monoclinic Pd₄Au₅Ga in C2/m
functional: DFT-r2SCAN
remark: metallic, and in good metals electrons carry most of the heat
B/G: 4.05
longitudinal sound velocity: 3.74 km/s
transverse elastic wave velocity vt: 1.61 km/s
average sound velocity: 1.82 km/s
Debye temperature: 214 K
minimum lattice thermal conductivity: 0.61 W m⁻¹ K⁻¹

Zr4InN2 in Cmcm
functional: DFT-r2SCAN
remark: metallic, and in good metals electrons carry most of the heat
B/G: 1.78
longitudinal sound velocity: 6.27 km/s
transverse elastic wave velocity vt: 3.55 km/s
average sound velocity: 3.95 km/s
Debye temperature: 461 K
minimum lattice thermal conductivity: 1.1 W m⁻¹ K⁻¹

Sc3CSbN in P-3m1
functional: DFT-r2SCAN
remark: metallic, and in good metals electrons carry most of the heat
B/G: 1.60
longitudinal sound velocity: 6.54 km/s
transverse elastic wave velocity vt: 3.81 km/s
average sound velocity: 4.23 km/s
Debye temperature: 502 K
minimum lattice thermal conductivity: 1.3 W m⁻¹ K⁻¹

cubic Bi₅S₈ in F-43m
functional: r²SCAN+rVV10
remark: metallic, and in good metals electrons carry most of the heat
B/G: 5.34
longitudinal sound velocity: 2.84 km/s
transverse elastic wave velocity vt: 1.10 km/s
average sound velocity: 1.25 km/s
Debye temperature: 120 K
minimum lattice thermal conductivity: 0.29 W m⁻¹ K⁻¹

monoclinic Y₅ScSb₆ in C2/m
functional: r²SCAN+rVV10
remark: metallic, and in good metals electrons carry most of the heat
B/G: 1.63
longitudinal sound velocity: 4.54 km/s
transverse elastic wave velocity vt: 2.64 km/s
average sound velocity: 2.92 km/s
Debye temperature: 284 K
minimum lattice thermal conductivity: 0.58 W m⁻¹ K⁻¹

trigonal barium copper tin sulfide (BaCu₂SnS₄) in P3₁21
functional: DFT-r2SCAN
B/G: 2.12
longitudinal sound velocity: 4.58 km/s
transverse elastic wave velocity vt: 2.46 km/s
average sound velocity: 2.75 km/s
Debye temperature: 287 K
minimum lattice thermal conductivity: 0.65 W m⁻¹ K⁻¹
experiment: Debye temperature 275 K (from the low-temperature heat capacity, on a polycrystal)

trigonal La₇Y₂ in P-31m
functional: DFT-r2SCAN
remark: metallic, and in good metals electrons carry most of the heat
B/G: 1.38
longitudinal sound velocity: 2.91 km/s
transverse elastic wave velocity vt: 1.76 km/s
average sound velocity: 1.95 km/s
Debye temperature: 173 K
minimum lattice thermal conductivity: 0.32 W m⁻¹ K⁻¹

wurtzite AlAs in P63mc
functional: DFT-r2SCAN
B/G: 1.74
longitudinal sound velocity: 6.02 km/s
transverse elastic wave velocity vt: 3.44 km/s
average sound velocity: 3.82 km/s
Debye temperature: 400 K
minimum lattice thermal conductivity: 0.89 W m⁻¹ K⁻¹
experiment: AlAs (F-43m): longitudinal speed of sound 5.7 km/s (approximate, derived from GaAs/AlAs superlattice line frequencies with elastic model, along growth axis, Raman folded acoustic phonons); AlAs (cubic, F-43m): Debye temperature 417 K (300 K)

tetragonal La₂CoIr₃As₄ in P-4m2
functional: DFT-r2SCAN
remark: metallic, and in good metals electrons carry most of the heat
B/G: 2.53
longitudinal sound velocity: 4.52 km/s
transverse elastic wave velocity vt: 2.30 km/s
average sound velocity: 2.58 km/s
Debye temperature: 290 K
minimum lattice thermal conductivity: 0.72 W m⁻¹ K⁻¹

B2 rubidium bromide
functional: r²SCAN+rVV10
B/G: 1.64
longitudinal sound velocity: 2.97 km/s
transverse elastic wave velocity vt: 1.72 km/s
average sound velocity: 1.91 km/s
Debye temperature: 176 K
minimum lattice thermal conductivity: 0.34 W m⁻¹ K⁻¹
experiment: RbBr (Fm-3m): transverse speed of sound 1.4 km/s (at 298 K); RbBr (NaCl structure, Fm-3m): longitudinal speed of sound 2.587 km/s (polycrystal, derived from elastic constants and density, VRH average); RbBr (rock salt, Fm-3m): Debye temperature 128.5 K (from elastic constants)

K2ReF8 in Pnma
functional: DFT-r2SCAN
B/G: 2.04
longitudinal sound velocity: 3.20 km/s
transverse elastic wave velocity vt: 1.74 km/s
average sound velocity: 1.94 km/s
Debye temperature: 238 K
minimum lattice thermal conductivity: 0.63 W m⁻¹ K⁻¹

monoclinic YFeCrO₅ in P2₁/c
functional: r²SCAN+U
B/G: 2.18
longitudinal sound velocity: 7.50 km/s
transverse elastic wave velocity vt: 4.00 km/s
average sound velocity: 4.46 km/s
Debye temperature: 595 K
minimum lattice thermal conductivity: 1.7 W m⁻¹ K⁻¹

monoclinic Y₄Fe₄In in C2/m
functional: DFT-r2SCAN
remark: metallic, and in good metals electrons carry most of the heat
B/G: 2.22
longitudinal sound velocity: 4.17 km/s
transverse elastic wave velocity vt: 2.21 km/s
average sound velocity: 2.47 km/s
Debye temperature: 264 K
minimum lattice thermal conductivity: 0.61 W m⁻¹ K⁻¹

monoclinic trivanadium tetrasulfide (V₃S₄) in C2/m
functional: DFT-r2SCAN
B/G: 1.31
longitudinal sound velocity: 6.51 km/s
transverse elastic wave velocity vt: 4.00 km/s
average sound velocity: 4.42 km/s
Debye temperature: 515 K
minimum lattice thermal conductivity: 1.2 W m⁻¹ K⁻¹

tetragonal La₂CoNi₃P₄ in P-4m2
functional: DFT-r2SCAN
remark: metallic, and in good metals electrons carry most of the heat
B/G: 1.64
longitudinal sound velocity: 5.97 km/s
transverse elastic wave velocity vt: 3.46 km/s
average sound velocity: 3.84 km/s
Debye temperature: 459 K
minimum lattice thermal conductivity: 1.2 W m⁻¹ K⁻¹

rhombohedral La₂AgAl₆Si₄ in R-3m
functional: DFT-r2SCAN
remark: metallic, and in good metals electrons carry most of the heat
B/G: 1.76
longitudinal sound velocity: 5.99 km/s
transverse elastic wave velocity vt: 3.41 km/s
average sound velocity: 3.79 km/s
Debye temperature: 409 K
minimum lattice thermal conductivity: 0.94 W m⁻¹ K⁻¹